First-principles data

1. double perovskite AgBr6Cs2Tl: revPBE length of lattice vector a 11.545 Å [experiment: a = 11.08 Å]
2. SSeSnZn, Ga-on-Zn substitution in a sheet, 1-in-9 replacement: DFT-r2SCAN length of lattice vector a 3.853 Å, distance between the outermost atomic planes 4.990 Å, doped-site bond distance d_avg, averaged over the 3 nearest neighbours 2.265 Å, change in the in-plane area per atom -1.204 %
3. InCuTiCl6 (P312), -1.5% biaxial strain in the (0001) plane: DFT-HSE06 length of lattice vector a 6.354 Å, c lattice constant 7.041 Å, mass per unit volume 2.961 g/cm3, average nearest-neighbor distance 2.457 Å, shortest Cu nearest-neighbour distance 2.528 Å, longest Cu–neighbour distance in the first coordination sphere 2.528 Å
4. β-MgMoO4 (C2/m): AM05 length of lattice vector a 10.335 Å, lattice parameter b 9.344 Å, c lattice constant 7.059 Å, crystallographic angle β 106.67 °
5. V2CrRuN4 (P3m1), -1.2% uniaxial strain along [1-100]: DFT-r2SCAN length of lattice vector a 2.732 Å, c lattice constant 10.64 Å, mass per unit volume 7.457 g/cm3, average nearest-neighbor distance 2.032 Å, shortest N nearest-neighbour distance 1.991 Å, longest N–neighbour distance in the first coordination sphere 2.178 Å
6. AsFe2I (R3m), at p = 1.5 GPa: rev-vdW-DF2 length of lattice vector a 3.633 Å, c lattice constant 20.39 Å, mass per unit volume 6.700 g/cm3, average nearest-neighbor distance 2.383 Å, shortest As nearest-neighbour distance 2.311 Å, longest As–neighbour distance in the first coordination sphere 2.414 Å
7. Ta2HfS2Se4 (P3m1), at 1 GPa: r2SCAN+D3(BJ) length of lattice vector a 3.456 Å, c lattice constant 19.27 Å, mass per unit volume 7.668 g/cm3, average nearest-neighbor distance 2.573 Å, shortest Hf nearest-neighbour distance 2.533 Å, longest Hf–neighbour distance in the first coordination sphere 2.535 Å
8. MgCr2O4 (magnesium chromite) (I41/amd), Pt-on-Cr substitution, 1-in-8 replacement: DFT-PBEsol length of lattice vector a 5.965 Å, c lattice constant 8.197 Å, doped-site bond distance d_avg, averaged over the 6 nearest neighbours 2.114 Å, per-atom volume change ΔV/V0 2.328 %
9. Br6Cu2Te (R-3): r2SCAN+D3(BJ) length of lattice vector a 6.774 Å, c lattice constant 19.01 Å
10. As4TiZr3 (P3m1), at p = 5 GPa: DFT-r2SCAN length of lattice vector a 3.735 Å, c lattice constant 12.56 Å, mass per unit volume 6.799 g/cm3, average nearest-neighbor distance 2.625 Å, shortest As nearest-neighbour distance 2.516 Å, longest As–neighbour distance in the first coordination sphere 2.755 Å
11. BiI2O2Y, Br-on-I substitution (next to 1 Bi, 4 I, 4 O and 4 Y) in a sheet, 1-in-8 replacement: DFT-r2SCAN length of lattice vector a 3.956 Å, distance between the outermost atomic planes 6.122 Å, doped-site bond distance d_avg, averaged over the 13 nearest neighbours 3.539 Å, change in the in-plane area per atom -0.714 %
12. Cu2GaInSe4 (I-42m): DFT-r2SCAN length of lattice vector a 5.708 Å, c lattice constant 11.36 Å, mass per unit volume 5.632 g/cm3, average nearest-neighbor distance 2.441 Å